NdTaO4 (C2/c, 24 atoms per cell, diffraction) | experimental | unit cell volume 313.5 Å³
FeSi (P213, 8 atoms per cell, single crystal, powder X-ray diffraction) | experimental | unit cell volume 90.32 Å³
Sn (β, white, tetragonal, I41/amd, 4 atoms per cell, 293 K) | experimental | unit cell volume 108.2 Å³
FeTiO3 (LiNbO3-type, R3c, hexagonal axes, 30 atoms per cell, hexagonal setting, synchrotron powder XRD) | experimental | unit cell volume 312.5 Å³
ErHg (Pm-3m, 2 atoms per cell, diffraction) | experimental | unit cell volume 48.43 Å³
Mn3Sn (hexagonal DO19, P63/mmc, Z = 2) | experimental | unit cell volume 125.7 Å³
NpN (rock-salt, Fm-3m, Z = 4, 300 K) | experimental | unit cell volume 117.6 Å³
NiAsS (F0_1 (cobaltite/ullmannite group, listed as F1), P213, Z = 4) | experimental | unit cell volume 184.2 Å³